Simulation summary

crystal & space group & case & experimental value & functional & remark & result \\
\hline
CuAu2Zn & I4/mmm & - & - & DFT-r2SCAN & - & energy above hull 0.0 meV/atom; cohesive energy 3.21 eV/atom; states at Fermi level 0.26 per eV per atom; unenhanced Sommerfeld coefficient 2.48 mJ/(mol K²); density 14.46 g/cm³; formation energy with spin-orbit coupling -0.160 eV/atom \\
Zr$_{20}$Si$_{13}$ (zirconium silicide) & #10 & - & - & DFT-r2SCAN & - & energy above hull 58 meV/atom; cohesive energy 6.15 eV/atom; states at Fermi level 0.46 per eV per atom; unenhanced Sommerfeld coefficient 36.0 mJ/(mol K²); density 5.76 g/cm³ \\
Mg17PdAl11 & Cm & - & - & DFT-r2SCAN & - & energy above hull 13 meV/atom; cohesive energy 2.59 eV/atom; states at Fermi level 0.34 per eV per atom; unenhanced Sommerfeld coefficient 22.9 mJ/(mol K²); density 2.41 g/cm³ \\
Ba$_{4}$AuSi$_{22}$ (barium gold silicide) & #40 & - & - & DFT-r2SCAN & - & energy above hull 40 meV/atom; cohesive energy 4.44 eV/atom; states at Fermi level 0.47 per eV per atom; unenhanced Sommerfeld coefficient 29.7 mJ/(mol K²); density 4.03 g/cm³; formation energy with spin-orbit coupling -0.212 eV/atom \\
Ca8IrGa2 & C2/m & - & - & DFT-r2SCAN & - & energy above hull 46 meV/atom; cohesive energy 2.99 eV/atom; states at Fermi level 0.76 per eV per atom; unenhanced Sommerfeld coefficient 19.7 mJ/(mol K²); density 3.36 g/cm³; formation energy with spin-orbit coupling -0.301 eV/atom \\
V$_{2}$Mn$_{2}$CsO$_{7}$Cl & #28 & - & - & r²SCAN+U & - & vibrational entropy (50 K) 48 J/(mol K); vibrational entropy (100 K) 121 J/(mol K); vibrational entropy (200 K) 246 J/(mol K); vibrational entropy (298 K) 339 J/(mol K); vibrational entropy (600 K) 534 J/(mol K); vibrational entropy (1000 K) 692 J/(mol K) \\
Ta$_{2}$Zr$_{2}$Ru intermetallic & #139 & - & - & PBEsol+DMFT & - & electronic heat capacity coefficient γ 12.480 mJ/(mol K²) \\
Sc$_{10}$Ga$_{3}$As$_{3}$ (scandium gallium arsenide) & #189 & - & - & DFT-r2SCAN & - & energy above hull 0.0 meV/atom; cohesive energy 4.53 eV/atom; states at Fermi level 0.45 per eV per atom; unenhanced Sommerfeld coefficient 17.0 mJ/(mol K²); density 4.56 g/cm³ \\
a-W$_{49}$Zn$_{29}$Al$_{22}$ & - & - & - & DFT-r2SCAN & a learned potential made the glass; some cells are partly ordered & vibrational entropy at 300 K 4.07 k_B per atom; zero-point energy 32.8 meV/atom \\
FeBrCl$_{5}$ & #5 & - & - & r²SCAN+U+rVV10 & - & energy above hull 148 meV/atom; states at Fermi level 0.17 per eV per atom; unenhanced Sommerfeld coefficient 2.80 mJ/(mol K²); density 2.77 g/cm³ \\
Ce2ScB6C3 & P6/mmm & - & - & DFT-r2SCAN & - & energy above hull 0.0 meV/atom; cohesive energy 6.65 eV/atom; states at Fermi level 0.42 per eV per atom; unenhanced Sommerfeld coefficient 11.8 mJ/(mol K²); density 5.35 g/cm³ \\
Sc4RhCu2Ag & R-3m & - & - & DFT-r2SCAN & - & energy above hull 14 meV/atom; cohesive energy 4.48 eV/atom; states at Fermi level 0.71 per eV per atom; unenhanced Sommerfeld coefficient 13.28 mJ/(mol K²); density 6.10 g/cm³ \\
BiRu2O7 & I212121 & - & - & DFT-r2SCAN & - & energy above hull 94 meV/atom; cohesive energy 4.46 eV/atom; states at Fermi level 0.17 per eV per atom; unenhanced Sommerfeld coefficient 3.9 mJ/(mol K²); density 6.58 g/cm³; formation energy with spin-orbit coupling -0.939 eV/atom \\
Cd2FeGeO4 & P1 & - & - & r²SCAN+U & - & vibrational entropy (50 K) 27.2 J/(mol K); vibrational entropy (100 K) 76.0 J/(mol K); vibrational entropy (200 K) 158.4 J/(mol K); vibrational entropy (298 K) 220.0 J/(mol K); vibrational entropy (600 K) 345.6 J/(mol K); vibrational entropy (1000 K) 444.0 J/(mol K) \\
Sc$_{4}$TiAl$_{5}$ intermetallic & #123 & - & - & DFT-r2SCAN & - & energy above hull 30 meV/atom; cohesive energy 4.32 eV/atom; states at Fermi level 0.36 per eV per atom; unenhanced Sommerfeld coefficient 8.4 mJ/(mol K²); density 3.25 g/cm³ \\
Y3PdPt2In2Sn & Amm2 & - & - & DFT-r2SCAN & - & energy above hull 0.0 meV/atom; cohesive energy 5.08 eV/atom; states at Fermi level 0.43 per eV per atom; unenhanced Sommerfeld coefficient 9.18 mJ/(mol K²); density 9.50 g/cm³; formation energy with spin-orbit coupling -1.085 eV/atom \\
Ni$_{2}$Cd$_{3}$ intermetallic & #164 & constrained to the Pd$_{2}$Cd$_{3}$ lattice & - & PBEsol+DMFT & - & electronic heat capacity coefficient γ 11.365 mJ/(mol K²) \\
PdCu$_{5}$Zn$_{6}$ intermetallic & #65 & - & - & DFT-r2SCAN & - & energy above hull 13 meV/atom; cohesive energy 2.88 eV/atom; states at Fermi level 0.26 per eV per atom; unenhanced Sommerfeld coefficient 7.3 mJ/(mol K²); density 8.86 g/cm³ \\
hexagonal Li$_{3}$P & - & - & - & DFT-PBEsol & - & lowest optical phonon at the zone centre (negative if imaginary) 132.1 cm⁻¹; mean linear thermal expansion coefficient at 300 K 21.11 10⁻⁶/K; thermal expansion coefficient across the c axis at 300 K 23.56 10⁻⁶/K; thermal expansion coefficient along the c axis at 300 K 16.21 10⁻⁶/K; mean Grüneisen parameter at 300 K 1.098; heat capacity at constant pressure at 300 K 84.08 J/(mol K) \\
Ni3S2 & R32 & - & Sommerfeld coefficient 8.1 mJ/(mol K²) (at low temperatures, by heat-pulse calorimetry) & PBEsol+DMFT & - & electronic heat capacity coefficient γ 7.725 mJ/(mol K²) \\
ScNi4In8 & I4/mmm & - & - & DFT-r2SCAN & - & energy above hull 126 meV/atom; cohesive energy 3.38 eV/atom; states at Fermi level 0.39 per eV per atom; unenhanced Sommerfeld coefficient 11.8 mJ/(mol K²); density 8.40 g/cm³ \\
B20 CoGe & #198 & (111)-plane biaxial strain: -0.75% & - & PBEsol+DMFT & - & electronic heat capacity coefficient γ 1.602 mJ/(mol K²) \\
CuBi alloyed with Ni at 2 of 12 Cu positions & - & - & - & DFT-r2SCAN & - & volume change on forming from the elements -8.04 %; heat of formation 0.0708 eV/atom; energy above competing phases 0.070 eV/atom \\
Ba3Ag2Sb4 & C2/m & - & - & r²SCAN+rVV10 & - & energy above hull 67 meV/atom; cohesive energy 3.54 eV/atom; states at Fermi level 0.13 per eV per atom; unenhanced Sommerfeld coefficient 2.70 mJ/(mol K²); density 6.26 g/cm³; formation energy with spin-orbit coupling -0.853 eV/atom \\
double perovskite LuBa$_{2}$SbO$_{6}$ & - & - & - & DFT-r2SCAN & - & isochoric heat capacity (50 K) 48 J/(mol K); isochoric heat capacity (100 K) 108 J/(mol K); isochoric heat capacity (200 K) 173 J/(mol K); isochoric heat capacity (298 K) 205 J/(mol K); isochoric heat capacity (600 K) 236 J/(mol K); isochoric heat capacity (1000 K) 244 J/(mol K) \\
A15 Zr3Sn & Pm-3n & - & - & PET-OMAD-S (machine-learned potential) & - & lowest optical phonon at the zone centre (negative if imaginary) 81.39 cm⁻¹; mean linear thermal expansion coefficient at 300 K 11.25 10⁻⁶/K; mean Grüneisen parameter at 300 K 1.714; heat capacity at constant pressure at 300 K 98.60 J/(mol K); entropy at 298.15 K 160.68 J/(mol K) \\
chalcopyrite NaPN2 & I-42d & - & - & DFT-PBEsol & - & lowest optical phonon at the zone centre (negative if imaginary) 146.6 cm⁻¹; mean linear thermal expansion coefficient at 300 K 7.010 10⁻⁶/K; mean Grüneisen parameter at 300 K 1.126; heat capacity at constant pressure at 300 K 64.68 J/(mol K); entropy at 298.15 K 57.68 J/(mol K) \\
BaCaSi (barium calcium silicide) & #189 & - & - & DFT-r2SCAN & - & energy above hull 58 meV/atom; cohesive energy 3.41 eV/atom; states at Fermi level 0.014 per eV per atom; unenhanced Sommerfeld coefficient 0.09 mJ/(mol K²); density 3.43 g/cm³ \\
Pd$_{10}$VHf & C2/m & - & - & PBEsol+DMFT & - & electronic heat capacity coefficient γ 38.66 mJ/(mol K²) \\
V3FeAs4 & Pm & - & - & DFT-r2SCAN & - & energy above hull 38 meV/atom; cohesive energy 4.25 eV/atom; states at Fermi level 0.34 per eV per atom; unenhanced Sommerfeld coefficient 6.32 mJ/(mol K²); density 6.61 g/cm³ \\
Pt$_{5}$Ge (platinum germanide) & #12 & - & - & DFT-r2SCAN & - & energy above hull 81 meV/atom; cohesive energy 5.51 eV/atom; states at Fermi level 0.70 per eV per atom; unenhanced Sommerfeld coefficient 9.84 mJ/(mol K²); density 18.85 g/cm³; formation energy with spin-orbit coupling -0.108 eV/atom \\
Co$_{3}$Ga intermetallic & #225 & - & - & PBEsol+DMFT & - & electronic heat capacity coefficient γ 75.88 mJ/(mol K²) \\